Simulation summary

GaInTe2 (P6_3mc); HSE06+D3; computed direct gap Eg^dir 0.98 eV; calculated density 5.85 g/cm3; formation energy ΔEcp relative to the most competing phases 25 meV atom⁻¹
CuBr, doped with 10^16 cm⁻³ Li, grown at 100 °C with anion share 1; HSE (33% exact exchange) defect energies in mass action; base-10 logarithm of the hole concentration per cm³ 18.68; log₁₀ of the solubility C_sol in cm⁻³ 21.43; supersaturation expressed as a chemical potential difference -0.402 eV
LaBiTe3 (C2/m); r²SCAN+rVV10; static εr 27.2
AuAgCs2 (Fm-3m); DFT (r2SCAN); calculated density 5.76 g/cm3; formation energy ΔEcp relative to the most competing phases 67 meV atom⁻¹; crystal binding energy relative to isolated atoms 2.04 eV per atom
NiZr2SiP (P6_3/mmc); DFT (r2SCAN); calculated density 6.00 g/cm3; formation energy ΔEcp relative to the most competing phases 18 meV atom⁻¹; crystal binding energy relative to isolated atoms 5.99 eV per atom; density of states at the Fermi level 0.51 per eV per atom
potassium metatantalate (KTaO3) (Pm-3m), under biaxial strain of -3.6% in the (001) plane; SCAN; computed E_gap 2.65 eV [measured: unstrained KTaO3 (cubic perovskite, Pm-3m): band gap = 3.62 eV (286 K, second of two analyses of same data, Faraday effect)]
A15 IrTi3 (Pm-3n); DFT-PBEsol; total magnetic moment per atom 0.00 μB/atom
MnP-type nickel monosilicide; PET-MAD-S 1.6 (machine-learned potential); mean atomic volume 11.9 A^3/atom [measured: volume = 12.10 Å³/atom (diffraction)]
TaHfLuO6 (Cm); DFT (r2SCAN); mean atomic volume 11.6 A^3/atom
TlRa2Br5 (I4/mcm); r²SCAN+rVV10; calculated density 6.15 g/cm3; formation energy ΔEcp relative to the most competing phases 74 meV atom⁻¹; crystal binding energy relative to isolated atoms 3.69 eV per atom
actinium trihydride (AcH3) (P6_3/m); DFT (LDA); TDDFT absorption depth at 30.4 nm 76.2 nm; TDDFT absorption depth at 58.4 nm 13.9 nm; 30.4 nm reflectivity calculated with time-dependent DFT 0.27 %; 58.4 nm reflectivity calculated with time-dependent DFT 2.9 %; optical penetration depth at 30.4 nm divided by that at 58.4 nm 5.5
MnV2O7 (P63/m); r²SCAN+U; r2SCAN+U thermal pressure coefficient at room temperature 0.42 MPa/K
NaAsCO (R3m); SevenNet-l3i5 (machine-learned potential); wavenumber of the lowest-lying optical phonon at the Brillouin zone centre (negative if imaginary) 30.71 1/cm
WNbN2I2 (Cm), two-dimensional structure, 1L nanosheet; DFT (LDA) (remark: doubtful: the cells may differ in a second way, such as a distortion that only some of them made, so their differences needn't come from the stated change); cleavage energy 0.01 J/m^2
YLi3As2 (P-3m1); DFT (r2SCAN); κL along the highest-κ direction at room temperature (r2SCAN, BTE) 4.83 W/mK; phonon mean free path at 50% cumulative lattice thermal conductivity at room temperature (BTE, r2SCAN) 25.4 nm; κL (avg., isotopically pure, 300 K, r2SCAN-BTE) 4.69 W/mK; r2SCAN BTE 4ph share of heat-carrying phonon scattering at room temperature 12 %; κL/κL,bulk for a grain size of 50 nm (r2SCAN, 300 K) 64 %
tricesium antimonide (Cs3Sb) (P6_3/mmc); PBE+D3 (remark: doubtful: the gap is so narrow that the bands may be crossed or inverted); computed smallest valence-to-conduction band gap at the same k-point 0.302 eV [measured: Cs3Sb (alloy, Fd-3m): band gap = 1.6 eV (300 K)]
Rh2NbScAs2 (P2_1/m); DFT-PBEsol; mean atomic volume 15.5 A^3/atom
CsPSO6 (P2_1); r²SCAN+rVV10; calculated density 3.36 g/cm3; formation energy ΔEcp relative to the most competing phases -1 meV atom⁻¹; crystal binding energy relative to isolated atoms 4.70 eV per atom
NbTaC2 (P4/mmm); DFT-PBE; ΔH_mix relative to TaC (Fm-3m) and NbC (Fm-3m) -3.180 meV atom⁻¹
AlTlAs2O6 (P312); r²SCAN+rVV10; calculated density 5.58 g/cm3
MoZnTeO6 (P2_12_12), wavelength: 1550; at 1550 nm, r²SCAN carried to HSE06's gap by Miller's rule; max. d_eff (phase-matched, λ = 1550 nm) 4.49 pm/V; nonlinear optical figure of merit d²/n³ for phase matching at 1550 nm 2.34 pm²/V²; powder SHG coefficient at 1550 nm 3.80 pm/V; largest nonlinear optical coefficient d over all directions at 1550 nm with all waves co-polarised 5.19 pm/V
RbSbPF9 (R3m); DFT (r2SCAN); mean atomic volume 18.8 A^3/atom
ZrCdKF7 (Cmcm); DFT (r2SCAN); computed direct gap Eg^dir 6.10 eV
beta-strontium carbodiimide; PET-OMAD-S (machine-learned potential); mean atomic volume 16.8 A^3/atom [measured: volume = 17.12 Å³/atom (293 K, diffraction)]